We ran evGW0 from r2SCAN on TaO(AsO4) [Pnma] and found that its least direct gap by evGW0 is 6.74 eV.
When Ca₂CdSnS₄ (calcium cadmium tin sulfide) [Pmmm] is calculated with vdW-DF-cx, the net magnetic moment is 0.0 μB/atom.
When Pt2GeSi [P4/mmm] (on the lattice of Ru2GeSi) is calculated with DFT (LDA), the density of states within about 0.2 eV of the Fermi level is 0.281 states/eV per atom and the mean Fermi velocity is 10.08 10⁵ m/s.
When Ba₃Lu₂O₅Se [P4/mmm] is calculated with DFT (r2SCAN), the net magnetic moment is 0.0 μB/atom.
We ran PET-OMat-S (machine-learned potential) on PdPtSn2 [P-3m1] and found that its elastic constant C44 is 50.57 GPa, its Poisson's ratio (Hill average) is 0.362, its longitudinal speed of sound in a polycrystal is 3.757 km/s, its transverse speed of sound in a polycrystal is 1.747 km/s and its elastic Debye temperature is 213.0 K.
When ordered Al₀.₇₅Ga₀.₂₅P [P-43m] (-0.8% biaxial strain in the (111) plane) is calculated with DFT-PBEsol, the mean electron effective mass is 0.60 m_e.
When the Co-Pt compound Co₃Pt [P6₃/mmc] (double counting: fixed, kelvin: 1200) is calculated with PBEsol+DMFT at 1200 K with a fixed double counting, the magnetic ions' share of the states at the poorer edge of the gap by DMFT, taken as 0 if there is no gap or a wide band sets it is 0.0 %.
We ran PBE+D3(BJ) on TaWS₄ (tantalum tungsten sulfide) [P-6m2] and found that its bulk modulus is 63 GPa.
When KScTe₂ (potassium scandium telluride) [R-3m] is calculated with DFT-PBEsol, the hole mass (harmonic mean over directions) is 0.263 m_e, the shear modulus (Hill average) is 19.88 GPa, the Young's modulus (Hill average) is 49.68 GPa, the elastic constant C11 is 62.57 GPa and the elastic constant C12 is 17.57 GPa.
When BaMg2Bi2 [P-3m1] is calculated with GLLB-SC, the hole mass (harmonic mean over directions) is 0.174 m_e.
We ran DFT-PBEsol on the La-Mg-Zn compound LaMg₂Zn₂ [I4/mmm] and found that its density is 4.74 g/cm³ and its states at Fermi level is 0.96 per eV per atom.
When LiNbMoO₆ (lithium niobium molybdenum oxide) [P2₁] is calculated with r2SCANh, the formation energy is -2.4 eV/atom.
When GaAl₂NP₂ [P3m1] is calculated with DFT (r2SCAN), the mean electron effective mass is 0.22 m_e.
We ran MACE-MPA-0 (machine-learned potential) on ordered Mg₀.₅Zn₀.₅Se [P3m1] and found that its formation energy is -1.0 eV/atom.
We ran DFT (r2SCAN) on Al2Ga4P3As3 [P1] (-3% uniaxial strain along [010]) and found that its hole mass (harmonic mean over directions) is 0.230 m_e, its energy relative to the unstrained cell is 8.052 meV/atom and its uniaxial stress, positive in tension is -3.978 GPa.
When GePH₂ [I4₁] is calculated with DFT (r2SCAN), the density is 2.18 g/cm³, the energy above competing phases is 86 meV/atom and the cohesive energy is 2.92 eV/atom.
When Ba₂TiO₃ (barium titanium oxide) [Immm] (double counting: fixed, kelvin: 600) is calculated with PBEsol+DMFT at 600 K with a fixed double counting, the magnetic ions' share of the states at the poorer edge of the gap by DMFT, taken as 0 if there is no gap or a wide band sets it is 0.0 %.
We ran DFT (LDA) on Te substituting for Br (site 3 of 3) in NbBr4 [C2/m] (12.5% Te) (remark: doubtful: the moment doesn't fit the electron count, so bands are partly filled on this k-mesh) and found that its net spin moment of the cell is 0.647 μB and its largest spin moment on one atom is 0.192 μB.
When ZnO (zinc oxide) [P6₃mc] is calculated with hybrid DFT (HSE06), the formation energy is -1.5 eV/atom. Measurements on ZnO (wurtzite, P63mc) find a formation enthalpy of -83.17 kcal/mol.
We ran DFT (r2SCAN) on the Li-Ni-Bi compound LiNiBi [F-43m] and found that its density is 8.27 g/cm³, its energy above competing phases is 122 meV/atom, its cohesive energy is 3.00 eV/atom and its states at Fermi level is 0.56 per eV per atom.
We ran DFT (LDA) on rock salt CaS and found that its hole mass (harmonic mean over directions) is 0.446 m_e.
We ran DFT-PBEsol on CsZnPS₄ [I-4] and found that its lowest optical phonon at the zone centre (negative if imaginary) is 12.99 cm⁻¹.
We ran DFT (r2SCAN) on Li₂WSe₄ (lithium tungsten selenide) [I-42m] and found that its density is 4.20 g/cm³, its energy above competing phases is 71 meV/atom and its cohesive energy is 3.84 eV/atom.
When SrZnOS [P6₃mc] is calculated with DFT (r2SCAN), the density is 4.35 g/cm³, the energy above competing phases is -3 meV/atom and the cohesive energy is 4.32 eV/atom.
When TbRu₂P₂ (terbium ruthenium phosphide) [I4/mmm] is calculated with DFT (r2SCAN), the volume is 16 Å³/atom.
When the Y-Nb-Tc-Ru compound YNb₄TcRu₄ [R-3m] is calculated with isotropic Eliashberg theory in r2SCAN, the superconducting temperature by isotropic Eliashberg theory is 12.4 K.
We ran hybrid DFT (HSE06) on PbBrCl [Pnma] and found that its calculated least direct gap is 4.55 eV.
We ran r2SCAN+rVV10 on Sn₈Si₁₇O₃₂S₁₈ [R-3m] and found that its density is 3.14 g/cm³, its energy above competing phases is 50 meV/atom and its cohesive energy is 5.52 eV/atom.
When Na2PdC2 [P-3m1] is calculated with hybrid DFT (HSE06), the bulk modulus in HSE06 is 46 GPa, the shear modulus in HSE06 is 21 GPa and the Young's modulus in HSE06 is 55 GPa.
When stishovite (SiO₂) (at 2.5 GPa) is calculated with DFT-PBEsol, the lowest optical phonon at the zone centre (negative if imaginary) is 213.4 cm⁻¹, the mean lattice thermal conductivity at 300 K is 90.22 W/(m K), the lattice thermal conductivity across the c axis at 300 K is 71.29 W/(m K), the lattice thermal conductivity along the c axis at 300 K is 128.1 W/(m K) and the mean lattice thermal conductivity at 300 K with a single isotope of each element is 92.37 W/(m K). In experiments on SiO2 (P42/mnm) at ambient pressure, the thermal conductivity is 80 W/(m K) (single crystal, 295 K, time-domain thermoreflectance).
When Au [Fm-3m] (at 2 GPa) is calculated with DFT-PBEsol, the phonon-limited resistivity at 300 K is 2 μΩ cm. In the lab, Au (Fm-3m) at ambient pressure shows a resistivity of 2.35 μΩ cm (DC).
When La₂LuYO₆ (lanthanum lutetium yttrium oxide) [P2₁/c] is calculated with DFT-PBE, the calculated least direct gap is 4.26 eV.